r²SCAN run on RaPb(BO₃)₂ [R3̄] finished: unsigned quadrupole coupling constant (QCC) of B = 2.64 MHz, maximum boron nuclear quadrupole resonance (NQR) frequency = 1.32 MHz, electric field gradient Vzz at O = 8.19 ×10²¹ V/m², asymmetry parameter of the electric field gradient at O = 0.92, unsigned quadrupole coupling constant (QCC) of O = 5.07 MHz, maximum oxygen nuclear quadrupole resonance (NQR) frequency = 1.36 MHz
r²SCAN+D3(BJ) run on SnSe₂ [R3̄m] finished: bulk elastic modulus = 31 GPa
LC-ωPBE run on CsYHgSe₃ [Cmcm], after r2SCAN+rVV10 structural relaxation finished: calculated bandgap = 6.89 eV; vs observed: optical gap = 2.54 eV (orthorhombic, single crystal, (001) face)
PET-MAD-S 1.6 (machine-learned potential) run on TiV₂Ru [F4̄3m] finished: formation energy = -0.32 eV per atom
r²SCAN+rVV10 run on CsTl₂F₃ [Pmc2₁] finished: ⟨q_Bader⟩(Cs) = 0.90 e, ⟨q_Bader⟩(Tl) = 0.75 e, ⟨q_Bader⟩(F) = -0.80 e
r²SCAN+rVV10 run on CsSrAsSe₄ [P2₁/m] finished: volume = 32.7 Å3/atom
r²SCAN run on Sr₇PtGa₁₆Te₁₆Se₁₆(101̄) slab [P2] finished: surface energy γ = 0.26 J/m2
AM05 run on Y₂ZnAl₃ [Fmmm], neutral vacancy on the Y sublattice (next to 8 Al, 2 Y and 4 Zn), periodic cell with 36 atoms finished: DOS within ~0.4 eV of EF = 0.507 states/eV per atom
MACE-MPA-0 (machine-learned potential) run on CdSiAsP [I2₁2₁2₁] finished: volume = 23.2 Å3/atom
r²SCAN run on CrOs₂Rh₂ [R3̄m] finished: volume = 13.8 Å3/atom
r²SCAN run on KHS [P2₁/m], ε_biax = -2.4% in the (001) plane finished: a-axis lattice constant = 4.250 angstrom, cell parameter along the b axis = 4.809 angstrom, c-axis lattice parameter = 6.636 angstrom, density = 1.797 g/cm³, mean nearest-neighbour (NN) spacing = 1.853 angstrom, distance from hydrogen to the closest atom in its first coordination shell = 1.345 angstrom; vs observed: KHS (P21/m): a = 4.306, b = 4.91, c = 6.538 Å (4 K, neutron powder diffraction, on the paper's own axes); unstrained KHS (trigonal, R-3m): density = 1.7 g/cm³
r²SCAN+rVV10 with HSE06 band edges run on tungsten(100) contact to 1L-ZrS₂ (remark: the sheet didn't stay whole; this method failed a lab check: a barrier's change between two contacts, against spectra) finished: φBn = 0.563 eV, φBp = 1.423 eV
r²SCAN with the coupling to phonons run on Y₃GeSe₂ [Immm] finished: r2SCAN Sommerfeld coefficient = 4.66 mJ/(mol K²)
HSE06 + SOC run on paracelsian (BaAl₂Si₂O₈), p-type carriers (remark: The holes are so heavy that they may hop rather than move in bands, which the calculation assumes) finished: Seebeck coefficient at 900 K and a carrier concentration of 1e+18 cm⁻³ = 863 μV K⁻¹, Seebeck coefficient at 900 K and a carrier concentration of 1e+19 cm⁻³ = 664 μV K⁻¹, Seebeck coefficient at 900 K and a carrier concentration of 1e+20 cm⁻³ = 466 μV K⁻¹, Seebeck coefficient at 900 K and a carrier concentration of 1e+21 cm⁻³ = 267 μV K⁻¹
r²SCAN run on ordered AgIn₁.₅Ga₄.₅ [Immm] finished: width of the hyperbolic frequency range = 0.00 eV, average interband contribution to Im(ε) in the 800–2500 nm range = 93
WC run on AgIn₂PSe₂ [I4̄m2] (remark: without LO-TO splitting) finished: highest phonon wavenumber at q = 0 (without LO–TO splitting) = 308 cm^-1